orthorhombic Ce4NS3Cl3 [Cmc2_1] by DFT-r2SCAN => formation enthalpy -2.5 eV atom⁻¹
monoclinic Sn5CaTe6 [C2/m], holes in the valence band by HSE06 + spin-orbit coupling => (S²σ/τ)_max at T = 300 K 13 ×10¹⁰ W/(m K² s), (S²σ/τ)_max at T = 600 K 41 ×10¹⁰ W/(m K² s), (S²σ/τ)_max at T = 900 K 66 ×10¹⁰ W/(m K² s)
GaAl2As3 [P3m1], +3.6% biaxial strain in the (0001) plane by DFT-r2SCAN => calculated minimum vertical band gap 0.949 eV
ε-ZnO2H2 by DFT-r2SCAN => stiffness matrix element C11 58.0 GPa, stiffness matrix element C12 30.4 GPa, stiffness matrix element C13 34.0 GPa, stiffness matrix element C22 77.8 GPa, stiffness matrix element C23 42.1 GPa, stiffness matrix element C33 53.8 GPa
KIF6 [R-3m] by DFT-r2SCAN (remark: doubtful) => directionally averaged hole effective mass (harmonic mean) 3.958 m_0
tetragonal ZrNaRb2OF5 [I4mm] by DFT-r2SCAN => static relative permittivity 8
tetragonal SnNiHf4 [P4/mcc] by r²SCAN-L => DOS within ~0.4 eV of EF 1.070 states/eV per atom
MgIn2Se2S2 [R-3m], holes by r²SCAN + spin-orbit coupling => thermoelectric power (TEP) at 600 K with doping of 1e+18 per cubic centimetre 777 μV K⁻¹, thermoelectric power (TEP) at 600 K with doping of 1e+19 per cubic centimetre 579 μV K⁻¹, thermoelectric power (TEP) at 600 K with doping of 1e+20 per cubic centimetre 381 μV K⁻¹, thermoelectric power (TEP) at 600 K with doping of 1e+21 per cubic centimetre 184 μV K⁻¹
Fe5Co [Cmmm], (130) surface, ending in half a plane of Fe over Fe2Co by DFT-r2SCAN => surface energy γ̄ (mean of top and bottom surfaces) 2.74 J/m2, tensile surface stress averaged over both faces and all in-plane directions 2.2 N/m
cubic Al2MgS4(100) surface [Fd-3m] by DFT-r2SCAN (remark: may be polar) => specific surface energy 0.9 J/m2
ZnGa2SnP4 [I-4] by DFT-r2SCAN => density ρ 4.34 g/cc, ΔE vs. competing phases 4 meV/atom, cohesive energy per atom 3.39 eV atom⁻¹
scheelite WSrO4 by DFT-r2SCAN => ab-plane effective electron mass 2.5 m_0, me* along c 9.6 m_0
orthorhombic Be2MgSe3 [Cmc2_1] by DFT-HSE06 => calculated smallest direct band-gap energy Eg,dir 4.45 eV, calculated energy gap including spin-orbit interaction 4.23 eV, density ρ 3.91 g/cc, ΔE vs. competing phases 33 meV/atom
Cs3OCl [Pnma], holes by HSE06 + spin-orbit coupling (remark: The holes are so heavy that they may hop rather than move in bands, which the calculation assumes) => thermoelectric power (TEP) at 900 K with doping of 1e+18 per cubic centimetre 861 μV K⁻¹, thermoelectric power (TEP) at 900 K with doping of 1e+19 per cubic centimetre 662 μV K⁻¹, thermoelectric power (TEP) at 900 K with doping of 1e+20 per cubic centimetre 464 μV K⁻¹, thermoelectric power (TEP) at 900 K with doping of 1e+21 per cubic centimetre 266 μV K⁻¹
hexagonal Mo3Ni2O8 [P6_3mc] by revPBE+D3 (remark: D3 may have made this false; in its own antiferromagnetic order) => magnetic moment per atom 0.0 Bohr magnetons per atom
tetragonal TiSe2 [P4_2/mnm] by DFT (LDA) => volume 21 Å³ per atom; vs experimental value: TiSe2 (P-3m1): volume = 21.60 Å³/atom (diffraction)